According to r2SCAN, SrMgF4 (P2_1/c) (remark: has imaginary modes; without LO-TO splitting) has a top optical phonon of 510 cm-1.
According to SevenNet-l3i5 (machine-learned potential), Sc3CoAl3Ge2 (P-62m) (remark: without LO-TO splitting) has a top optical phonon of 377 cm-1.
According to HSE06, TaIr (P4/mmm) (+1% uniaxial strain along [100]) (remark: without LO-TO splitting) has a top optical phonon of 177 cm-1.
According to PET-OMAD-S (machine-learned potential), Ti4PbSiN2 (P2/m) (remark: without LO-TO splitting) has a top optical phonon of 628 cm-1.
According to PBEsol, TaCrIrNi (Pmmm) (remark: without LO-TO splitting) has a top optical phonon of 271 cm-1.
At the PBEsol level, MgHfCu4Zn2 (P4/mmm) (remark: without LO-TO splitting) shows a top optical phonon of 287 cm-1.
At the PET-OMat-S (machine-learned potential) level, Ti2Ru3 (I4/mmm) (remark: without LO-TO splitting) shows a top optical phonon of 324 cm-1.
At the MACE-MPA-0 (machine-learned potential) level, CoSi (Pnma) (remark: without LO-TO splitting) shows a top optical phonon of 377 cm-1. Measurements on CoSi (P213) find a highest zone-centre phonon of 420 cm⁻¹ (single crystal, infrared reflectivity).
According to PET-OMAD-S (machine-learned potential), ordered BaYAs0.5P0.5 (Imma) (remark: without LO-TO splitting) has a top optical phonon of 238 cm-1.
According to r2SCAN, Ag2SiS3 (Cc) (remark: without LO-TO splitting) has a top optical phonon of 576 cm-1.
According to r2SCAN, MgSiO3 ilmenite (remark: without LO-TO splitting) has a top optical phonon of 797 cm-1. Experimentally, MgSiO3 (R-3) has a highest zone-centre phonon of 802 cm⁻¹ (powder, 293 K, Raman spectroscopy).
According to r2SCAN, Sr2CaMoO6 (Fm-3m) (remark: has imaginary modes; without LO-TO splitting) has a top optical phonon of 858 cm-1.
According to PBEsol, Rh2CoAs (I4/mmm) (remark: without LO-TO splitting) has a top optical phonon of 262 cm-1.
At the PBEsol level, ordered Rb0.5Cs0.25K0.25AgS (C2/m) (remark: without LO-TO splitting) shows a top optical phonon of 280 cm-1.
According to PET-OMAD-S (machine-learned potential), NaIrS2 (P63/mmc) (remark: without LO-TO splitting) has a top optical phonon of 349 cm-1.
At the AM05 level, RbF2 (I4/mmm) (remark: without LO-TO splitting) shows a top optical phonon of 419 cm-1.